Calculated properties

At the r2SCAN + spin-orbit coupling level, mobile holes (h⁺) in Ba2Bi2S5 (C2/m, no. 12) (remark: The undoped crystal's own electrons and holes change the coefficient by 10 μV/K or more up to 10¹⁸ per cm³ at 900 K, and the second set's often at heavier doping and lower temperature too. Those values hang on the gap, and on giving electrons and holes the same relaxation time. r2SCAN usually makes a gap too narrow. HSE06 gives these bands a gap of 1.28 eV) shows a Seebeck coefficient at 600 K (doping 1e+18 per cm³) of 644 μV/K, a Seebeck coefficient at 600 K (doping 1e+19 per cm³) of 447 μV/K, a Seebeck coefficient at 600 K (doping 1e+20 per cm³) of 261 μV/K and a Seebeck coefficient at 600 K (doping 1e+21 per cm³) of 127 μV/K.

At the r2SCAN meta-GGA level, Ag3Hf2F14 (P-1, no. 2) shows a volume of 14.8 Å³/atom. Measurements on Ag3Hf2F14 (C2/m) find a volume of 14.76 Å³/atom (diffraction).

According to DFT (PBEsol), MgSn2ZnTe4 (P2/m, no. 10) has a volume of 27.6 Å³/atom.

At the r2SCAN with HSE06 band edges level, Al on 6H-SiC(0001) (remark: this method failed its lab check) shows an electron barrier of 1.30 eV and a hole barrier of 1.61 eV. In the lab, Al on SiC (6H) shows a Schottky barrier for electrons of 0.96 eV (300 K, n-type, C face, C-V) and a Schottky barrier for holes of 1.71 eV (p-type, I-V).

According to r2SCAN meta-GGA, CaPtN (P4_2/mmc, no. 131) has a states at the Fermi level of 0.29 per eV per atom.

At the r2SCAN+rVV10 level, TaBSe (R-3m) shows a resistivity times mean free path along worst axis of 597 ×10⁻¹⁶ Ω m².

At the LC-ωPBE level, Cd3ZnSe3Te (Pm, no. 6) (biaxial ε∥ = -0.8%, (010) plane) shows a computed band gap of 6.22 eV.

At the r2SCAN+U level, LiCo(CO3)2 (R-3, no. 148) shows a net moment of 0.00 μB/atom.

According to r2SCAN+U, CsCr2TiO8 (C2/m, no. 12) has a nearest neighbours (Cr–O) of 1.60 Å, a nearest neighbours (Ti–O) of 1.94 Å and a nearest neighbours (Cs–O) of 3.19 Å.

At the r2SCAN + spin-orbit coupling level, mobile holes (h⁺) in AgCuIn2Sn2S8 (Imm2, no. 44) (remark: The undoped crystal's own electrons and holes change the coefficient by 10 μV/K or more up to 10¹⁸ per cm³ at 600 K and up to 10¹⁹ at 900 K, and the second set's often at heavier doping and lower temperature too. Those values, of which some even have their sign reversed, hang on the gap, and on giving electrons and holes the same relaxation time. r2SCAN usually makes a gap too narrow. HSE06 gives these bands a gap of 1.38 eV) shows a Seebeck coefficient at 900 K (doping 1e+18 per cm³) of -273 μV/K, a Seebeck coefficient at 900 K (doping 1e+19 per cm³) of 357 μV/K, a Seebeck coefficient at 900 K (doping 1e+20 per cm³) of 411 μV/K and a Seebeck coefficient at 900 K (doping 1e+21 per cm³) of 215 μV/K.

According to r2SCAN meta-GGA, CaZnIn5 (P4/mmm, no. 123) has a field gradient Vzz (Ca) of 0.24 ×10²¹ V/m², a field gradient's asymmetry (Ca) of 0.00, a quadrupole coupling size (Ca) of 0.237 MHz, a highest NQR line (Ca) of 0.051 MHz, a field gradient Vzz (Zn) of 0.14 ×10²¹ V/m² and a field gradient's asymmetry (Zn) of 0.00.

At the r2SCAN meta-GGA level, YAuSi3 (P2/m) shows a mean Bader charge (Y) of 1.72 e, a mean Bader charge (Au) of -1.38 e and a mean Bader charge (Si) of -0.11 e.

At the HSE06 + spin-orbit coupling level, holes in In3VO7 (Cmcm) shows a Seebeck coefficient at 600 K (doping 1e+18 per cm³) of 764 μV/K, a Seebeck coefficient at 600 K (doping 1e+19 per cm³) of 566 μV/K, a Seebeck coefficient at 600 K (doping 1e+20 per cm³) of 370 μV/K and a Seebeck coefficient at 600 K (doping 1e+21 per cm³) of 192 μV/K.

According to r2SCAN meta-GGA, ScAu8Zn2 (C2/m, no. 12) has an elastic constant (C44) of 47.2 GPa, an elastic constant (C55) of 19.8 GPa, an elastic constant (C66) of 51.9 GPa, an elastic constant (C15) of 1.3 GPa, an elastic constant (C25) of 3.5 GPa and an elastic constant (C35) of -3.6 GPa.

According to r2SCAN+rVV10 with HSE06 band edges, In vacancy in InAl4Sb5 (Imm2) (remark: further charges may be stable) has a unpaired electrons (charge +1) of 0.00, a unpaired electrons (charge -1) of 0.00, a unpaired electrons (charge -2) of 1 and a unpaired electrons (charge -3) of 0.00.

According to r2SCAN+rVV10, Pb2HgCrO6 (P-1, no. 2) has an electrons per atom (filled shells, Cr 3d) of 3.9, a band centre from the valence band top (filled shells, Cr 3d) of -4.48 eV, an electrons per atom (filled shells, O 2p) of 4.8 and a band centre from the valence band top (filled shells, O 2p) of -2.82 eV.

According to r2SCAN with HSE06 band edges, bromine replacing sulfur (Br(S)) in Ag3PS4 (Pmn2_1, no. 31) (4b site (0.22, 0.66, 0.57)) has a transition level above valence band (+1/-1) of 1.12 eV and a transition level below conduction band (+1/-1) of 1.12 eV.

At the r2SCAN meta-GGA level, TiMnCoGe (F-43m, no. 216) shows a strongest infrared line of 276 cm-1, a strongest infrared line's intensity of 2212 km/mol, a total infrared intensity of 5283 km/mol and a highest polar longitudinal frequency of 371 cm-1.

At the r2SCAN+rVV10 level, (H3O)UO2(HSeO3)(SeO4) (P2_1/c, no. 14) shows an energy above hull of 7 meV/atom, a cohesive energy of 4.33 eV/atom, a density of 4.41 g/cm³ and a formation energy with spin-orbit coupling of -1.441 eV/atom.

At the GW (G₀W₀@r2SCAN) level, PdTeO3 (P2_1/m, no. 11) shows a computed band gap of 1.77 eV.

According to r2SCAN meta-GGA, Mg3Al14O24 (Cm) has a shear modulus of 111 GPa, a Young's modulus of 281 GPa, a Poisson ratio of 0.27, a density of 3.61 g/cm³, a hydrostatic bulk modulus of 201 GPa and a universal anisotropy index of 0.90.

At the r2SCAN meta-GGA level, SrMg2In9 (P4/mmm, no. 123) shows a mean Bader basin volume (Sr) of 19.2 Å³, a mean Bader basin volume (Mg) of 8.3 Å³ and a mean Bader basin volume (In) of 30.1 Å³.

According to LAK, higher manganese silicide Mn4Si7 (+0.8% [001] uniaxial strain) (remark: doubtful) has a hole mass (harmonic mean over directions) of 2.475 m_e.

According to r2SCAN meta-GGA, Sr3Zn2Al7 (R-3m) has a resistivity times mean free path along worst axis of 27.6 ×10⁻¹⁶ Ω m².